DFT results

compound; symmetry; case; functional; remark; result; observed
NbAs (101) deposited on SiC (110) [F-43m]; -; -; r2SCAN+rVV10; -; "minimum interfacial distance 1.98 Å; interface dipole Δ -0.54 eV"; -
SmAgAs2; P4/nmm; -; DFT-r2SCAN; -; "Re(ε) at 633 nm 4.4; imaginary part of the relative permittivity at 633 nm 13"; -
Sr2KO6I; R-3, rhombohedral; (11-20) biaxial strain, ε = -0.75%; DFT-r2SCAN; -; static εr 9.9; -
Rb3Ce3HfS8; R-3m; -; r2SCAN+rVV10; -; "magnitude of the spin contribution to the cerium magnetic moment in the presence of SOC 0.98 μ_B; net spin moment μS from a spin-orbit calculation 0.99 μB per formula unit"; -
Al2ScB2N5; Imm2, orthorhombic; -; DFT-HSE06; -; formation enthalpy -1.06 eV atom⁻¹; -
GaZn2V; P4/mmm, tetragonal; -; DFT-HSE06; -; lowest optical-branch frequency at the BZ center (negative for an imaginary mode) 156.7 1/cm; -
P63mc InN(10-10) on P63mc ZnO(11-20); -; -; r2SCAN+rVV10; -; "separation work 1.56 J m⁻²; minimum interfacial distance 1.96 Å; interface dipole Δ -0.28 eV"; -
BiZnAu2; P2_1/m, monoclinic; -; DFT-r2SCAN; -; "interband ε2 at 3 eV 14; interband ε2 at 5 eV 4.8"; -
Ca3Si2O6(OH)2·2H2O; Cc, monoclinic; -; DFT-r2SCAN; -; E(VB) − E(VB−1) 0.00 eV; -
Au2CsPSe4; I222, orthorhombic; -; r2SCAN + spin-orbit coupling; -; "valence-band spin-splitting energy 39 meV; α (VB spin splitting) 0.30 eV Å; CB spin splitting 21 meV"; -
KNaSe; P4/nmm; -; MACE-MPA-0 (machine-learned potential); -; average volume per atom 29.5 Å³ per atom; KNaSe (Pnma): volume 28.00 Å³/atom (diffraction)
Pr5Ta2O12; C2/m; -; DFT-r2SCAN; -; "hole mass along the b-axis 2.2 m_0; effective mass of holes at 2° to the c-axis 19 m_0"; -
RbCdS3C3N3; P2_1/c, monoclinic; -; Boltzmann equation in r2SCAN; -; mean fractional phonon linewidth at T = 300 K from r²SCAN Boltzmann transport calculations 24.09 %; -
BiSbTe3; R3m; Te on Sb's site, in the growth that favours it most; r2SCAN+rVV10 with HSE06 band edges; -; "defect formation energy ΔHD,q (q = +1, EF = EV) 0.29 eV; defect formation energy ΔHD,q (q = 0, EF = EV) 0.75 eV; defect formation energy ΔHD,q (q = -1, EF = EV) 1.20 eV"; -
niobium trialuminide; Pm-3m, cubic; -; DFT-PBEsol; -; "ρ 4.628 g/cm³; mean NN distance 2.804 Å; lattice parameter a 3.966 Å; mean Al-site bond distance (CN = 12) 2.804 Å"; NbAl3 (DO22, I4/mmm): density 4.5 g/cm³ (approximate)
YLi3P2; P-3m1, trigonal; -; CAM-B3LYP; -; calculated direct gap Eg,dir 4.509 eV; -
Ni5V; C2/m, monoclinic; -; DFT-HSE06; -; lowest optical-branch frequency at the BZ center (negative for an imaginary mode) 172.7 1/cm; -
C14H34B18CoOS4; P1, triclinic; -; r2SCAN+rVV10; -; "dE_g/dP -59.2 meV/GPa; calculated change in band gap per unit volumetric strain 0.72 eV; calculated logarithmic volume derivative of the minimum direct bandgap -0.71 eV; hydrostatic bulk modulus 12.2 GPa"; -
BaCa2C2O6F2; Cmcm, orthorhombic; -; GW (G0W0@r2SCAN); -; "calculated minimum direct band gap 8.76 eV; Z_VBM 0.80; Z factor at the conduction band edge 0.85; calculated E_gap with SO coupling 8.72 eV; calculated direct band gap with SOC 8.76 eV"; -
Ti2Zn2SrO7; Imm2, orthorhombic; T = 300 K; DFT-r2SCAN; -; "phonon frequency below which 50% of the heat is carried for a grain size of 100 nm 78 1/cm; phonon frequency below which 90% of the heat is carried for a grain size of 100 nm 297 1/cm"; -
ZnIr2Te4; Fd-3m; at 600 K; r2SCAN+rVV10; -; "lattice thermal conductivity 6.3 W/m·K; isotope-pure lattice thermal conductivity (LTC) 6.4 W/m·K; phonon thermal conductivity for a grain size of 100 nm 3.2 W/m·K; phonon thermal diffusivity 3.9 mm²/s; volumetric specific heat at constant volume 1.64 MJ/(m³ K); anharmonic linewidth/frequency (heat-capacity-weighted, %) 1.0"; -
CuVO3; Cm; (010) surface, 7.8 Å film; DFT-r2SCAN; doubtful; electron work function 5.23 eV; -
Zn5MgSc6; Immm, orthorhombic; -; DFT-r2SCAN; -; "G-modulus 46.6 GPa; elastic modulus (E) 116 GPa; Poisson's ratio 0.24; ρ 4.49 g/cm³; hydrostatic bulk modulus 75.4 GPa; universal anisotropic index 1.3"; -
CuRbGeSe3; P4cc, tetragonal; temperature: 300; Boltzmann equation in PET-MAD, on a structure that the potential relaxed and DFT didn't; -; "coherence fraction κC/κL at 300 K (MLIP, BTE) 40.26 %; 4-phonon scattering normalised by total scattering for heat-transporting modes at 300 K (phonon Boltzmann equation, MLFF) 12.8 %; mean free path above which phonons carry half of the heat at 300 K (Boltzmann transport, machine-learned potential) 5.8 nm; κ_lat (a axis, 300 K, MLIP-BTE) 0.37 W/m·K; κph,b (300 K, MLIP + BTE) 0.37 W/m·K; κL along c at 300 K (MLIP-BTE) 0.82 W/m·K"; -
Rh2BaP4; I4/mmm, tetragonal; -; DFT-r2SCAN; -; "CIELAB lightness 71; CIE a* 0.00; colour coordinate b* 9; CIELAB chroma 9"; -
RhTl2F5; C2/c, monoclinic; -; r2SCAN shifted to the HSE06 gap; -; "n∞ 1.89; ε_inf 3.59; real refractive index (589 nm) 1.96; Δn(λ → ∞) 0.086; optical anisotropy Δn (589 nm) 0.130; Abbe no. 18"; -
AgIO3; Pca21; on the r2SCAN+rVV10 structure; DD-r2SCANH with spin-orbit coupling; -; calculated electronic band gap 4.55 eV; band gap 3.4 eV (approximate value)
TlKGeO4; P2_1/m, monoclinic; -; DFT-r2SCAN; -; average electron effective mass 0.43 m_0; -
ordered In0.75Al0.25Sb; Pmm2, orthorhombic; -; DFT-r2SCAN; -; formation enthalpy -0.24 eV atom⁻¹; -
Rh2CoTa; P4/mmm, tetragonal; -; DFT-r2SCAN; -; "Bader partial charge averaged over Ta sites 1.49 e; Bader partial charge averaged over Co sites 0.03 e; Bader partial charge averaged over Rh sites -0.76 e"; -
Ga6Pd5Ca3; Pmmn, orthorhombic; -; DFT-r2SCAN; -; calculated electronic band gap 0.00 eV; -
Al8Co2Fe; Immm, orthorhombic; -; DFT-r2SCAN; -; "elastic constant C11 277 GPa; elastic constant C12 66.6 GPa; elastic constant C13 101 GPa; elastic constant C22 174 GPa; elastic constant C23 101 GPa; elastic constant C33 199 GPa"; -